When Ba3Ge6O9N4 (space group P3) is calculated with DFT-r2SCAN, the static permittivity is 10.7.

We ran DFT-r2SCAN on NaLi3Be2S4 (space group Cm) and found that its static permittivity is 24.6.

When Na5Er4Si4O16F (space group I-4) is calculated with DFT-r2SCAN, the static permittivity is 11.2.

We ran r2SCAN+U and HSE06 on CaCoTeO6 (space group C2) and found that its static permittivity is 10.5.

We ran DFT-r2SCAN on dravite (NaMg3Al6Si6O18(BO3)3(OH)4) and found that its static permittivity is 6.5.

We ran r2SCAN+U and HSE06 on CsVF4 (space group P2/c) and found that its static permittivity is 7.0.

When VO2 (space group C2/m) is calculated with r2SCAN+U and HSE06, the static permittivity is 18.0. In the lab, VO2 (monoclinic, P21/c) shows a static permittivity of 30 (low-temperature insulating phase, approximate).

We ran DFT-PBEsol on Rb2PbCd2Te4 (space group C2/m) and found that its static permittivity is 18.7.

We ran DFT-r2SCAN on Pr3WO6(BO3) (space group P63) and found that its static permittivity is 14.6.

We ran DFT-r2SCAN on AgMg2AlS4 (space group I-42m) and found that its static permittivity is 6.9.

We ran DFT-r2SCAN on MgMoO4 (space group P2/c) and found that its static permittivity is 12.5. Experimentally, MgMoO4 (C2/m) has a static permittivity of 7 (polycrystal, microwave measurement).

We ran DFT-r2SCAN on Ba3BP3O12 (space group Ibca) and found that its static permittivity is 9.5.

We ran DFT-r2SCAN on ordered AgBSe0.5Te1.5 (space group C2) (+3% biaxial strain parallel to (001), zero out-of-plane strain) and found that its static permittivity is 12.2.

When LiGaSiO4 (space group Pna21) is calculated with DFT-r2SCAN, the static permittivity is 5.5.

We ran r2SCAN and r2SCAN+rVV10 on W3MoSe2S6 (space group P-6m2) and found that its static permittivity is 11.4.

When CuMg3O4 (space group Cmmm) is calculated with r2SCAN and HSE06, the static permittivity is 11.8.

We ran DFT-PBEsol on Li3TaO4 (space group C2/m) (remark: doubtful: two programs disagree under PBEsol) and found that its static permittivity is 33.5.

We ran r2SCAN and r2SCAN+rVV10 on MgCl2·H2O (space group Pnma) and found that its static permittivity is 5.8.

We ran DFT-r2SCAN on LaSF (space group P63/mmc) and found that its static permittivity is 20.0.

When RaMgPH (space group P3m1) is calculated with r2SCAN+D3(BJ), the static permittivity is 13.7.

We ran DFT-r2SCAN on YCu2ScO4 (space group P-3m1) and found that its static permittivity is 12.8.

We ran r2SCAN and HSE06 on GdF3 (space group Pnma) and found that its static permittivity is 10.8. Measurements on GdF3 (Pnma) find a static permittivity of 8.9 (film, 45 nm, capacitance at 10 kHz).

We ran DFT-PBEsol on CsRb2Ag3As2 (space group R-3m) (remark: doubtful) and found that its static permittivity is 12.4.

When Dy2O3 (space group Ia-3) is calculated with DFT-r2SCAN, the static permittivity is 12.8. As measured, it has a static permittivity of 14.